DFT results

wurtzite-stannite copper zinc silicon selenide / DD-r2SCANH with spin-orbit coupling / calculated electronic band gap 1.7 eV [observed: band gap 2.2 eV (wurtz-stannite, 300 K, indirect)]
K2LuF5 in Cmcm / r2SCAN+rVV10 (remark: without LO-TO splitting) / maximum zone-center phonon frequency (no LO-TO splitting) 477 cm-1
BiZr2F11 in Pba2 / BEEF-vdW / mass density 4.53 g cm⁻³
Ti5Si3 in P63/mcm, (0001) surface / DFT (r2SCAN) / E_surf 2.1 J/m^2
cubic ZrTiTc2 in Fm-3m, No. 225 / r2SCAN with the coupling to phonons / electronic heat capacity coefficient γ_el (r2SCAN functional) 10.69 mJ/(mol K²)
tetragonal Ca4Cd3H in I-4m2, No. 119 / DFT (PBEsol) / resistivity ρ at 300 K 25 μΩ·cm
triclinic ordered Ge0.5Sn0.5Si2N4 in P1, No. 1, +1.2% uniaxial strain along [100] / SevenNet-l3i5 (machine-learned potential) / V/N 11 Å³/atom
hexagonal Zr5NiSb3 in P63/mcm, No. 193 / DFT (r2SCAN) / magnetic moment 0.0 Bohr magnetons per atom
tetragonal lead(II) selenide in P4/nmm, No. 129 / DFT (PBE) / mass density 8.17 g cm⁻³ / formation energy ΔE_cp relative to the most competing phases 189 meV atom⁻¹ / cohesive energy 3.16 eV per atom / D(E_F) 0.19 per eV per atom [observed: PbSe (Fm-3m): density 8.15 g/cm³ (300 K), cohesive energy 523 kJ/mol (heats of formation)]
tetragonal RuWN in P4/nmm, No. 129 / PET-MAD-S 1.6 (machine-learned potential) / lowest optical phonon frequency at Γ (imaginary shown as negative) 77.47 cm-1
gamma-calcium sulphate in P6222, No. 180 / DFT (r2SCAN) / calculated electronic band gap 6.5 eV
WMoS4 in Cm, sheet, 2 layers / PET-OMat-S+D3(BJ) (machine-learned potential) / cleavage energy 0.5 J/m^2
orthorhombic Rb2CuVS4 in Fddd, No. 70 / DFT (PBE) / V/N 28 Å³/atom [observed: volume 26.55 Å³/atom (293 K, diffraction)]
orthorhombic Fe3VO6 in Pna21, No. 33 / r2SCAN+U+rVV10 (remark: the magnetic order is undecided) / highest magnetic moment on any atom 3.87 μB / saturation magnetic polarisation J_s 0.33 T / E(lowest non-FM order) − E(FM) -197 meV per magnetic atom
K3IO in Pm-3m / DFT (PBEsol) / V/N 29 Å³/atom [observed: volume 29.49 Å³/atom (diffraction)]
AlB2-type NbB2 in P6/mmm, +2% uniaxial strain along [11-20] / DFT (LDA) / calculated electronic band gap 0.0 eV [observed: unstrained NbB2 (AlB2 type, P6/mmm): band gap 0 eV (a metal, no gap)]
CaPtSi3 in Cmm2 / DFT (r2SCAN) / ΔH_f -0.6 eV per atom
Tl2La2SnTe5 in Cm / r2SCAN+rVV10 (remark: without LO-TO splitting) / maximum zone-center phonon frequency (no LO-TO splitting) 143 cm-1
orthorhombic CaCo4O5 in Pbcn, No. 60 / r2SCAN+U / highest magnetic moment on any atom 2.46 μB / saturation magnetic polarisation J_s 0.00 T / E(lowest non-FM order) − E(FM) -43 meV per magnetic atom
rock-salt AgBr in Fm-3m / hybrid DFT (HSE06) / HSE06 band gap 2.03 eV [observed: band gap 2.6 eV (NaCl structure, 298 K)]
LaCo2B2 in I4/mmm / DFT (PBEsol) / resistivity ρ at 300 K 21 μΩ·cm [observed: resistivity 70 μΩ cm (polycrystal, 300 K, DC four-probe)]
Ba4O3F2 in C2/m / DFT (r2SCAN) / magnetic moment 0.0 Bohr magnetons per atom
orthorhombic La2Nb2N5Cl in Imm2, No. 44 / r2SCANh / magnetic moment 0.0 Bohr magnetons per atom
rock salt neodymium monoselenide in Fm-3m, No. 225 / PBEsol, Reuss's bound at 300 K / PBEsol Reuss bulk modulus K_R at 300 K 78.8 GPa
rhombohedral ordered Sn0.25Si0.75 in R3m, No. 160 / DFT (PBEsol) (remark: doubtful: the gap is so narrow that the bands may be crossed or inverted) / calculated minimum direct band gap 0.340 eV
chromium aluminium carbide MAX phase in P63/mmc, No. 194 / DFT (PBEsol) / magnetic moment 0.0 Bohr magnetons per atom
rhombohedral Cs3Ag3As2 in R-3m, No. 166 / r2SCAN+rVV10 / magnetic moment 0.0 Bohr magnetons per atom
monoclinic MgMn2N2 in C2/m, No. 12 / r2SCAN+rVV10 / highest magnetic moment on any atom 2.91 μB / saturation magnetic polarisation J_s 0.00 T / abs(P(E_F)) 0.0 %
cubic DyMgCu2 in Fm-3m, No. 225 / DFT (PBE) / G 17 GPa / modulus of elasticity 47 GPa
tetragonal CoTiAs2O6 in P42/n, No. 86 / r2SCAN+U / ΔH_f -1.9 eV per atom
orthorhombic BWO in Aea2, No. 41 / DFT (PBE) / magnetic moment 0.0 Bohr magnetons per atom
orthorhombic Li2MgCl4 in Imma, No. 74 / DFT (r2SCAN) / mass density 2.12 g cm⁻³ / formation energy ΔE_cp relative to the most competing phases -3 meV atom⁻¹ / cohesive energy 3.55 eV per atom